Calculated properties

Pd6SiSb2 in P-62m; r2SCAN; modulus of elasticity in shear 29 GPa; modulus of elasticity 81 GPa
rhombohedral CaAgBiTe3 in R3m; r2SCAN+rVV10; modulus of elasticity in shear 14 GPa; modulus of elasticity 38 GPa
Sr3V2O6 in P-1; r2SCAN+U; modulus of elasticity in shear 51.2 GPa; modulus of elasticity 135 GPa; Poisson's coefficient ν 0.32; mass density 5.25 g/cc; B 121 GPa; universal elastic anisotropy (AU) 2.0
cubic V6PS in Pm-3; r2SCAN; modulus of elasticity in shear 136 GPa; modulus of elasticity 338 GPa
trigonal Ba2SrO3 in P-3m1; r2SCAN; modulus of elasticity in shear 42.5 GPa; modulus of elasticity 108 GPa; Poisson's coefficient ν 0.28; mass density 5.72 g/cc; B 80.5 GPa; universal elastic anisotropy (AU) 0.05
chalcopyrite ZnSiAs2 in I-42d; r2SCAN; modulus of elasticity in shear 49 GPa; modulus of elasticity 121 GPa
monoclinic MnAuTe4 in P2/m; r2SCAN+rVV10; modulus of elasticity in shear 21.2 GPa; modulus of elasticity 52.0 GPa; Poisson's coefficient ν 0.23; mass density 7.62 g/cc; B 29.1 GPa; universal elastic anisotropy (AU) 1.7
SrCu4F12 in Im-3; r2SCAN; modulus of elasticity in shear 43.8 GPa; modulus of elasticity 98.2 GPa; Poisson's coefficient ν 0.12; mass density 4.24 g/cc; B 43.3 GPa; universal elastic anisotropy (AU) 0.29
double perovskite Ba2DySbO6; r2SCAN; modulus of elasticity in shear 88.1 GPa; modulus of elasticity 220 GPa; Poisson's coefficient ν 0.25; mass density 7.25 g/cc; B 147 GPa; universal elastic anisotropy (AU) 0.14 [lab value: density = 7.259 g/cm³ (cubic)]
orthorhombic La5Sn4 in Pnma; r2SCAN; modulus of elasticity in shear 23.1 GPa; modulus of elasticity 59.7 GPa; Poisson's coefficient ν 0.29; mass density 6.40 g/cc; B 48.2 GPa; universal elastic anisotropy (AU) 1.3
orthorhombic Ho8Cr7WO32 in I222; r2SCAN+U; modulus of elasticity in shear 52 GPa; modulus of elasticity 139 GPa
Ge4Sb2Te7 in R-3m; r2SCAN+rVV10; modulus of elasticity in shear 29 GPa; modulus of elasticity 70 GPa
Ca3BiO6 in R-3; r2SCAN; modulus of elasticity in shear 21.0 GPa; modulus of elasticity 58.9 GPa; Poisson's coefficient ν 0.40; mass density 4.66 g/cc; B 96.4 GPa; universal elastic anisotropy (AU) 2.3
tetragonal TaW4 in I4/m; r2SCAN; modulus of elasticity in shear 137 GPa; modulus of elasticity 355 GPa; Poisson's coefficient ν 0.30; mass density 18.7 g/cc; B 296 GPa; universal elastic anisotropy (AU) 0.05 [lab value: Ta0.2W0.8 (alloy, Im-3m): Young's modulus = 321 GPa (polycrystal, powder metallurgy, read from smoothed curve)]
2H-AgCoO2 in P63/mmc; r2SCAN+U; modulus of elasticity in shear 59.9 GPa; modulus of elasticity 162 GPa; Poisson's coefficient ν 0.36; mass density 7.57 g/cc; B 185 GPa; universal elastic anisotropy (AU) 6.1
tetragonal Ag2Co2F7 in I41/amd; r2SCAN+U; modulus of elasticity in shear 30.7 GPa; modulus of elasticity 83.0 GPa; Poisson's coefficient ν 0.35; mass density 5.45 g/cc; B 93.4 GPa; universal elastic anisotropy (AU) 0.17
orthorhombic BaSrZnAs2 in Cmc21; r2SCAN+rVV10; modulus of elasticity in shear 26.7 GPa; modulus of elasticity 66.9 GPa; Poisson's coefficient ν 0.25; mass density 5.15 g/cc; B 43.8 GPa; universal elastic anisotropy (AU) 0.70
monoclinic Na2HPO3 in P21/c; r2SCAN; modulus of elasticity in shear 22.0 GPa; modulus of elasticity 54.9 GPa; Poisson's coefficient ν 0.25; mass density 2.50 g/cc; B 34.5 GPa; universal elastic anisotropy (AU) 0.52
rhombohedral Ba2Pd6BiAs in R-3m; r2SCAN; modulus of elasticity in shear 19.3 GPa; modulus of elasticity 53.5 GPa; Poisson's coefficient ν 0.39; mass density 8.40 g/cc; B 77.4 GPa; universal elastic anisotropy (AU) 1.5
tetragonal HfNiP2 in P4/nmm; r2SCAN; modulus of elasticity in shear 83.7 GPa; modulus of elasticity 216 GPa; Poisson's coefficient ν 0.29; mass density 8.78 g/cc; B 169 GPa; universal elastic anisotropy (AU) 0.06
open-framework Si (Si24) in Cmcm; r2SCAN; modulus of elasticity in shear 59.7 GPa; modulus of elasticity 147 GPa; Poisson's coefficient ν 0.23; mass density 2.25 g/cc; B 91.2 GPa; universal elastic anisotropy (AU) 0.18 [lab value: density = 2.163 g/cm³ (Si24), bulk modulus = 91 GPa (powder, synchrotron X-ray diffraction in a diamond anvil cell); Si (Fd-3m): shear modulus = 64.1 GPa, Young's modulus = 162 GPa, Poisson's ratio = 0.28 (298 K)]
C14 Laves phase DyOs2; r2SCAN; modulus of elasticity in shear 48.9 GPa; modulus of elasticity 137 GPa; Poisson's coefficient ν 0.40; mass density 16.9 g/cc; B 228 GPa; universal elastic anisotropy (AU) 0.09
rhombohedral Ni3AuP8 in R-3; r2SCAN; modulus of elasticity in shear 101 GPa; modulus of elasticity 246 GPa; Poisson's coefficient ν 0.22; mass density 5.99 g/cc; B 147 GPa; universal elastic anisotropy (AU) 0.52
monoclinic La3Ti3O8Se2 in P21/m; r2SCAN+U; modulus of elasticity in shear 49.6 GPa; modulus of elasticity 129 GPa; Poisson's coefficient ν 0.30; mass density 5.50 g/cc; B 106 GPa; universal elastic anisotropy (AU) 0.30